Computed values

Sc3ZnAl7Ge (P-1) | r2SCAN | modulus of elasticity in shear 71 GPa | E 170 GPa
hexagonal CsDyS₂ (P6₃/mmc) | HSE06 | average volume per atom 29.0 Å3/atom
rhombohedral Mg₃N₂ (R-3c) | r2SCAN | density of states effective mass for electrons 0.21 m0 | effective density of states in the conduction band at room temperature 2.4e+18 cm^-3 | energy of the next conduction band above the lowest one 3.09 eV | mh* 0.92 m0 | hole DOS mass mdh 1.9 m0 | effective density of states for holes at room temperature 6.8e+19 cm^-3
orthorhombic SnGeO₄ (Cmmm) | HSE06 | high-frequency relative permittivity 3.95 | n 1.99 | linear birefringence 0.090 | reflectance R (hν < Eg) 0.109 | αel 7.57 Å³ per formula unit
cubic ordered In₀.₈₇₅Al₀.₁₂₅P (F-43m), native phosphorus interstitial | r2SCAN+rVV10 with HSE06 band edges | (-/0) CTL above the VBM 1.33 eV | (-/0) CTL below the CBM 0.37 eV
lillianite (Pb₃Bi₂S₆) | r2SCAN | G (polycrystalline average) 18.7 GPa | effective isotropic Young modulus Y 49.5 GPa | isotropic Poisson's ratio 0.326 | c11 90.3 GPa | c12 34.1 GPa | c13 25.9 GPa
hexagonal LaPt₂In (P6₃/mmc) | r2SCAN | R(450 nm) 43 % | R(550 nm) 43 % | R(633 nm) 53 % | R(650 nm) 56 %
monoclinic Bi₄V₂O₁₁ (Cm), free holes | r2SCAN + spin-orbit coupling | S at carrier concentration 1e+18 cm⁻³ and T = 600 K 748 μV K⁻¹ | S at carrier concentration 1e+19 cm⁻³ and T = 600 K 550 μV K⁻¹ | S at carrier concentration 1e+20 cm⁻³ and T = 600 K 352 μV K⁻¹ | S at carrier concentration 1e+21 cm⁻³ and T = 600 K 162 μV K⁻¹
orthorhombic BaLaAuS₃ (Cmcm) | r2SCAN + spin-orbit coupling | band gap Eg including spin-orbit coupling (r2SCAN) 2.04 eV
tetragonal CaAg₂GeSi (I4mm) | r2SCAN | formation energy per atom -0.31 eV per atom
rhombohedral Nb₂Mn₃Ge (R-3m) | HISS (remark: doubtful) | average volume per atom 16.5 Å3/atom
half-Heusler LiAlSi | LDA | average volume per atom 16.6 Å3/atom; vs experimental value: volume 17.38 Å³/atom (diffraction)
ScTiCu4Zn2 (P4/mmm) | r2SCAN | η of the EFG at Cu 0.91 | modulus of the copper nuclear quadrupole coupling e²Qq/h 2.55 MHz | highest ν_NQR(Cu) 1.44 MHz
monoclinic AgIn(SO₄)₂ (C2/m), tin-for-indium substitution, in the growth that favours it most | r2SCAN with HSE06 band edges | defect formation energy E^f for a mid-gap Fermi level 0.63 eV
triclinic Mg₂In₂Bi (P-1) | r2SCAN+rVV10 | ρλ product along the least favorable axis 12.9 ×10⁻¹⁶ Ω m²
rutile HfO2 (P42/mnm), O vacancy | DD-RSH-CAM (remark: further charges may be stable) | (+/2+) CTL above the VBM 4.13 eV | (+/2+) CTL below the CBM 2.74 eV | (0/+) CTL above the VBM 4.88 eV | (0/+) CTL below the CBM 1.98 eV
monoclinic TlPuO(AsO₄) (C2/c) | r2SCAN | effective mass of electrons 4.40 m0
BaY(BO3)2 (R-3) | r2SCAN | average Bader volume of Ba 25.3 Å³ | average Bader volume of Y 12.5 Å³ | average Bader volume of B 1.6 Å³ | average Bader volume of O 17.1 Å³
trigonal Ba₃Hf₂InO₉ (P-3m1), calcium-for-barium substitution (site 1 of 2), 1 in 6 | r2SCAN+D3(BJ)-ATM | density of electronic states g(E) within roughly 0.4 eV on either side of the Fermi level 0.765 states/eV per atom
rhombohedral HgMnO₃ (R-3) | PBEsol | maximum atom-resolved spin moment 2.400 μB
Zr10C9 (C2/c) | r2SCAN | formation energy per atom -0.99 eV per atom
triclinic CsPtHCl₆ (P1) | r2SCAN+rVV10 shifted to the HSE06 gap | RI at 589 nm (42° from the c axis) 1.97 | refractive index at 589 nm for light polarized at 32° to b 2.00 | n(589 nm) at 43° from the a axis 2.07
BiO2 (C2/c) | r2SCAN | lowest q = 0 optical phonon frequency ν_opt (minus sign if imaginary) 55.78 1/cm
film of RbHoS₂(0001) on GaAs(111)B | r2SCAN+rVV10 | ideal work of separation 0.611 J m-2 | smallest cross-interface atomic separation 2.23 angstrom | interface dipole -4.89 eV
RbBS3 (P21/c), Cl on S's site, site 4e at 0.06 0.7 0.87 | r2SCAN with HSE06 band edges (remark: further charges may be stable) | zero-phonon line for electron capture in charge state +1 1.92 eV | classical NMP barrier (e⁻ capture, initial charge state +1) 0.07 eV
TiVGe (P-62m) | PET-OMat-S (machine-learned potential) | modulus of rigidity (Hill average) 65.98 GPa | Young's modulus (Voigt–Reuss–Hill average) 172.7 GPa | c11 239.5 GPa | c12 113.0 GPa | c13 117.3 GPa | c33 189.5 GPa
trigonal Ir₂Ni (P-3m1), -2% uniaxial strain along [11-20] | HISS | total magnetic moment per atom 0.38 μB/atom
hexagonal V₃AsTe₃ (P6₃/m) | r2SCAN | energy above the convex hull 38 meV per atom | crystal binding energy relative to isolated atoms 3.95 eV per atom | volumetric mass density 5.96 g/cc | ΔEf with SOC -0.559 eV per atom
BaSn2S5 (Pccn) | r2SCAN+rVV10 | density of states effective mass for electrons 0.46 m0 | effective density of states in the conduction band at room temperature 7.8e+18 cm^-3 | energy of the next conduction band above the lowest one 0.11 eV | mh* 2.5 m0 | hole DOS mass mdh 4.2 m0 | effective density of states for holes at room temperature 2.1e+20 cm^-3
Cu3MoTe4 (P-43m) | HSE06 | computed band gap 0.00 eV
orthorhombic La₂Zn₃Al₅ (Ibam) | r2SCAN | average Bader volume of La 23.3 Å³ | average Bader volume of Zn 23.6 Å³ | average Bader volume of Al 16.7 Å³
stannite-type CuZn₂InS₄, magnesium-for-indium substitution | r2SCAN with HSE06 band edges (remark: further charges may be stable) | (-/0) CTL above the VBM 0.36 eV | (-/0) CTL below the CBM 1.68 eV